ScNi2Ga in Fm-3m was studied in vdW-DF-cx, where its density of states within about 0.2 eV of the Fermi level equals 0.593 states/eV per atom and its mean Fermi velocity equals 4.749 10⁵ m/s.
AlB2-type scandium diboride in No. 191 was studied in GGA-PBE, where its density of states within about 0.2 eV of the Fermi level equals 0.312 states/eV per atom and its mean Fermi velocity equals 5.951 10⁵ m/s.
MoP in P-6m2 (+3% biaxial strain in the (10-10) plane) was studied in vdW-DF, where its density of states within about 0.2 eV of the Fermi level equals 0.452 states/eV per atom, its mean Fermi velocity equals 5.443 10⁵ m/s, its Drude plasma energy (mean over directions) equals 4.963 eV, its resistivity times mean free path, ρλ (mean over directions) equals 11.95 10⁻¹⁶ Ω m², its energy relative to the unstrained cell equals 32.93 meV/atom and its mean in-plane stress, positive in tension equals 11.06 GPa.
rutile-type iridium oxide (+2.4% biaxial strain in the (001) plane, other dimensions held) was studied in BLYP, where its density of states within about 0.2 eV of the Fermi level equals 0.610 states/eV per atom, its energy relative to the unstrained cell equals 18.52 meV/atom and its mean in-plane stress, positive in tension equals 10.70 GPa.
Within LDA, Lu in P63/mmc is found to have a density of states within about 0.2 eV of the Fermi level of 1.580 states/eV per atom, a mean Fermi velocity of 3.384 10⁵ m/s, a Drude plasma energy (mean over directions) of 4.449 eV, a Drude plasma energy (in the basal plane) of 3.788 eV, a Drude plasma energy (along c) of 5.538 eV and a resistivity times mean free path, ρλ (mean over directions) of 9.300 10⁻¹⁶ Ω m².
cubic Ir₂N (iridium nitride) in No. 225 was studied in GGA-PBEsol, where its density of states within about 0.2 eV of the Fermi level equals 0.635 states/eV per atom, its mean Fermi velocity equals 5.615 10⁵ m/s, its Drude plasma energy (mean over directions) equals 7.068 eV and its resistivity times mean free path, ρλ (mean over directions) equals 6.628 10⁻¹⁶ Ω m².
An atomically thin sheet of In₂Te₃ (indium(III) telluride) (two layers, parallel, Te over Te) was studied in LDA (VWN), where its density of states within about 0.2 eV of the Fermi level equals 0.455 states/eV per atom.
Within r²SCAN, D022 niobium trialuminide is found to have a density of states within about 0.2 eV of the Fermi level of 0.116 states/eV per atom, a Drude plasma energy (mean over directions) of 1.643 eV, a Drude plasma energy (in the basal plane) of 1.613 eV, a Drude plasma energy (along c) of 1.702 eV, a resistivity times mean free path, ρλ (mean over directions) of 74.26 10⁻¹⁶ Ω m² and a resistivity times mean free path, ρλ (in the basal plane) of 78.87 10⁻¹⁶ Ω m².
In experiments on Mo (Im-3m), the plasma energy is 7.5 eV. In experiments on Mo (Im-3m), the product of resistivity and mean free path is 7.7 10⁻¹⁶ Ω m² (film, 295 K, by Fuchs' model, Fuchs-Sondheimer fit of resistivity against thickness). Within r²SCAN, Mo (molybdenum) is found to have a density of states within about 0.2 eV of the Fermi level of 0.551 states/eV per atom, a mean Fermi velocity of 8.593 10⁵ m/s, a Drude plasma energy (mean over directions) of 8.718 eV and a resistivity times mean free path, ρλ (mean over directions) of 6.144 10⁻¹⁶ Ω m².
cubic intermetallic ScCu in No. 221 (on the lattice of ScAu) was studied in LDA, where its density of states within about 0.2 eV of the Fermi level equals 0.748 states/eV per atom, its mean Fermi velocity equals 4.474 10⁵ m/s, its Young's modulus (Hill average) equals 83.50 GPa, its elastic constant C11 equals 96.78 GPa, its elastic constant C12 equals 35.78 GPa and its elastic constant C44 equals 35.39 GPa.
As measured, Li (Im-3m) has a plasma energy of 6.4 eV (Drude fit to optical data). cubic Li (lithium) in No. 229 was studied in optB88-vdW, where its density of states within about 0.2 eV of the Fermi level equals 0.481 states/eV per atom, its mean Fermi velocity equals 8.336 10⁵ m/s, its Drude plasma energy (mean over directions) equals 6.718 eV and its resistivity times mean free path, ρλ (mean over directions) equals 9.386 10⁻¹⁶ Ω m².
A (001)-oriented surface of rock-salt hafnium nitride (4.5 Å film) was studied in GGA-PBEsol, where its density of states within about 0.2 eV of the Fermi level equals 0.473 states/eV per atom.
Within optB86b-vdW, hexagonal close-packed osmium (-1.6% biaxial strain in the (0001) plane) is found to have a density of states within about 0.2 eV of the Fermi level of 0.593 states/eV per atom, a mean Fermi velocity of 8.098 10⁵ m/s, a Drude plasma energy (mean over directions) of 8.760 eV, a Drude plasma energy (in the basal plane) of 8.345 eV, a Drude plasma energy (along c) of 9.536 eV and a resistivity times mean free path, ρλ (mean over directions) of 5.360 10⁻¹⁶ Ω m².
Within r²SCAN, trigonal InAlNSb in No. 156 (remark: doubtful) is found to have a density of states within about 0.2 eV of the Fermi level of 0.158 states/eV per atom and a mean Fermi velocity of 5.800 10⁵ m/s.
Within LDA (VWN), HfTi2N3 in I4/mmm is found to have a density of states within about 0.2 eV of the Fermi level of 0.355 states/eV per atom.
Within vdW-DF-cx, monoclinic Hf₂ZrSe₄Te₂ in No. 12 is found to have a density of states within about 0.2 eV of the Fermi level of 0.162 states/eV per atom.
tetragonal LaRh₂B₂C in No. 139 (on the lattice of LaNi2B2C) was studied in BLYP, where its density of states within about 0.2 eV of the Fermi level equals 0.341 states/eV per atom.
PdNiGe2 in Pmc21 was studied in GGA-PBE, where its density of states within about 0.2 eV of the Fermi level equals 0.303 states/eV per atom.
Within GGA-PBE, trigonal SrCu₂Sb₂ (strontium copper antimonide) in No. 164 is found to have a density of states within about 0.2 eV of the Fermi level of 0.482 states/eV per atom.
tetragonal HfRuPdSi₂ (hafnium ruthenium palladium silicide) in No. 119 was studied in r²SCAN, where its density of states within about 0.2 eV of the Fermi level equals 0.375 states/eV per atom, its shear modulus (Hill average) equals 90.61 GPa, its Young's modulus (Hill average) equals 236.1 GPa, its elastic constant C11 equals 298.0 GPa, its elastic constant C12 equals 154.1 GPa and its elastic constant C13 equals 135.2 GPa.
hexagonal intermetallic YHg₂ in No. 191 was studied in r²SCAN, where its density of states within about 0.2 eV of the Fermi level equals 0.593 states/eV per atom and its mean Fermi velocity equals 6.074 10⁵ m/s.
Within LDA, tetragonal HfNi₂Si₂ (hafnium nickel silicide) in No. 139 is found to have a density of states within about 0.2 eV of the Fermi level of 0.509 states/eV per atom.
hexagonal vanadium diboride (at 5 GPa) was studied in GGA-PBE, where its density of states within about 0.2 eV of the Fermi level equals 0.400 states/eV per atom and its mean Fermi velocity equals 4.940 10⁵ m/s.